Computed values

Formula, Space group, System, expt., Method, "Coherence (tunnelling) conductivity normalised to total κL at 300 K (BTE, MLIP force constants) [%]", MLIP-BTE ratio of four-phonon to total scattering for heat-conducting modes at T = 300 K [%], "Phonon mean free path at 50% cumulative lattice thermal conductivity at 300 K (BTE, machine-learning potential) [nm]", "a-axis lattice thermal conductivity at 300 K (BTE, machine-learned potential) [W/(m K)]", Lattice thermal conductivity κb at 300 K from BTE calculations with an ML potential [W/(m K)], Lattice contribution to the c-axis thermal conductivity at 300 K from Boltzmann transport theory with a machine learning potential (MLP) [W/(m K)]
GaKP2Si4Sn, P3m1, temperature: 300, -, "Boltzmann equation in PET-MAD, on a structure that the potential relaxed and DFT didn't", 0.58, 9.7, 38.8, 17.11, 17.11, 2.22
F6MnSi, R-3, temperature: 300, -, "Boltzmann equation in PET-OMat, on a structure that the potential relaxed and DFT didn't", 8.97, 24.1, 13.5, 2.30, 2.30, 2.95
Be5SeTe4, R3m, temperature: 300, -, "Boltzmann equation in PET-MAD, on a structure that the potential relaxed and DFT didn't", 1.61, 10.2, 119.7, 42.01, 42.01, 25.74
Al2SeSn, I-42d, temperature: 300, -, "Boltzmann equation in PET-MAD, on a structure that the potential relaxed and DFT didn't", 1.24, 13.4, 179.0, 8.95, 8.95, 7.69
Cu5LiS8V2, P-42m, temperature: 300, -, "Boltzmann equation in PET-MAD, on a structure that the potential relaxed and DFT didn't", 1.38, 10.4, 124.6, 8.98, 8.98, 2.79
CdIn2Te4, I-4, temperature: 300, thermal conductivity = 1.2 W/(m K) (300 K), "Boltzmann equation in PET-MAD, on a structure that the potential relaxed and DFT didn't", 1.45, 11.6, 69.3, 2.66, 2.66, 3.26
As2Os, Pnnm, temperature: 300, -, "Boltzmann equation in PET-MAD, on a structure that the potential relaxed and DFT didn't", 0.23, 6.4, 66.4, 27.23, 33.36, 32.39